Ca1 Ni3 (space group R-3m), (0001) surface plane, a half-occupied layer of Ni termination above Ca by DFT-r2SCAN → half the trace of the surface stress tensor (tensile positive) 2.6 N/m
zinc monoxide (space group P6_3mc), temperature: 300 by Boltzmann equation in PET-MAD, on a structure that the potential relaxed and DFT didn't → directionally averaged lattice contribution to the thermal conductivity at room temperature (MLFF + BTE) 54.45 W m-1 K-1, κph at room temperature along the most thermally conductive direction, from the BTE using a machine learning potential (MLP) 63.33 W m-1 K-1, smallest eigenvalue of κ_lat (ML potential, phonon BTE, T = 300 K) 50.01 W m-1 K-1, max/min LTC anisotropy at room temperature (MLIP-BTE) 1.27, MLIP-BTE average κ_lat at room temperature with no isotope scattering 61.04 W m-1 K-1, MLIP-predicted mean relative line width of the phonon modes at room temperature from the Peierls-Boltzmann equation 0.70 %; vs experimental value: ZnO (wurtzite, P63mc): thermal conductivity = 0.54 W/(cm K) (approximate value)
Ga2 Ta2 W1 (space group P4/mbm) by DFT-r2SCAN → elastic constant C11 319 GPa, elastic constant C12 200 GPa, elastic constant C13 149 GPa, elastic constant C33 315 GPa, elastic constant C44 162 GPa, elastic constant C66 122 GPa
Ba3Bi2O8 (space group R-3m), (11-23) surface by DFT-r2SCAN → surface ionization potential 5.94 eV
tantalum dioxide fluoride (space group Imma), start: HSE06 by G0W0@HSE06 → minimum direct G0W0 band gap (HSE06 starting point) 5.48 eV, minimum direct gap minus fundamental gap (G0W0 on HSE06) 0.00 eV; vs experimental value: TaO2F (Pm-3m): optical gap = 4.1 eV (powder, diffuse reflectance)
TaNbC (space group Pmc21) by DFT-r2SCAN → shear modulus μ 144 GPa, Young's modulus (Y) 363 GPa
ordered Cs0.5Rb0.5BeAs (space group Cm) by r2SCAN+rVV10 → avg. Bader vol. (Cs) 36.7 Å3, avg. Bader vol. (Rb) 29.8 Å3, avg. Bader vol. (Be) 3.2 Å3, avg. Bader vol. (As) 45.7 Å3
C1 Ru2 Y2 Zn2 (space group C2/m) by DFT-r2SCAN (remark: metallic, and in good metals electrons carry most of the heat) → bulk modulus divided by modulus of rigidity 2.27, longitudinal sound velocity vL 5.07 km s⁻¹, transverse wave speed cT 2.67 km s⁻¹, average sound velocity 2.99 km s⁻¹, θ_Debye 344 K, κL,min 0.87 W m-1 K-1
cobalt disilicide (space group Pnnm) by DFT-PBEsol → volume 13.1 Å³/atom; vs experimental value: CoSi2 (Fm-3m): volume = 12.87 Å³/atom (diffraction)
C2 N1 Zr6, (101)-cut slab, ~10 Å slab cut parallel to {301} of the tetragonal parent structure, with Ge occupying the outermost C sites by HSE12s → theoretical energy gap 0.00 eV
Ca1 Ge4 O9 (space group C2), interstitial germanium by DD-RSH-CAM → transition level (4+/2+) above Ev 3.00 eV, transition level (4+/2+) below Ec 4.14 eV, double donor level (2+/+) above Ev 5.41 eV, double donor level (2+/+) below Ec 1.74 eV
Al3 Si2 Y2 (space group C2/m) by DFT-r2SCAN → elastic constant C44 91.0 GPa, elastic constant C55 69.6 GPa, elastic constant C66 70.2 GPa, elastic constant C15 3.9 GPa, elastic constant C25 3.6 GPa, elastic constant C35 4.2 GPa
Al2 Ir2 La1 (space group P4/nmm) by DFT-r2SCAN → quadrupole asymmetry parameter for lanthanum 0.00
Cl1 Na1 O2 (space group Cmcm) by DFT-PBEsol → compression modulus 20 GPa
Co1 Ru1 Sb4 (space group P2/m) by DFT-r2SCAN → elastic constant C11 230 GPa, elastic constant C12 81.5 GPa, elastic constant C13 66.1 GPa, elastic constant C22 175 GPa, elastic constant C23 37.3 GPa, elastic constant C33 269 GPa
Cr2 F6 Li1 (space group Pc) by r2SCAN+U shifted to the HSE06 gap → theoretical absorption onset energy minus bandgap 0.03 eV, threshold energy for direct absorption of 10 per micrometer 2.66 eV, 589 nm absorption coefficient due to k-conserving transitions 0.00 per μm, maximum theoretical PV efficiency for a 0.5-micrometer-thick absorber (direct absorption only) 8.6 %